{"formula": "Y2LaInO", "sg": "P4/mmm", "case": "lattice parameters set to Y2ScInO values", "xc": "HSEsol", "near-Fermi-level density of states (DOS, window half-width ≈ 0.2 eV) [states/eV per atom]": 0.398}
{"formula": "Y2Ti2O5S2", "sg": "I4/mmm", "xc": "r²SCAN with spin–orbit coupling", "remark": "The undoped crystal's own electrons and holes change the coefficient by 10 μV/K or more up to 10¹⁸ per cm³ at 900 K, and the second set's often at heavier doping and lower temperature too. Those values hang on the gap, and on giving electrons and holes the same relaxation time. r2SCAN usually makes a gap too narrow. HSE06 gives these bands a gap of 1.91 eV", "undoped electrical conductivity over relaxation time at 600 K [×10¹⁸ per Ω m s]": 0.00022, "undoped electrical conductivity over relaxation time at 900 K [×10¹⁸ per Ω m s]": 0.013}
{"formula": "3C-SiC", "sg": "F-43m", "xc": "vdW-DF3-opt2", "mean atomic volume [Å³ per atom]": 10.4, "observed": "volume = 10.35 Å³/atom (diffraction)"}
{"formula": "Y12Ni5Ga", "sg": "Immm", "xc": "r²SCAN", "width of the photon-energy range with hyperbolic dispersion [eV]": 0.00, "interband ε2 averaged over 800–2500 nm": 38}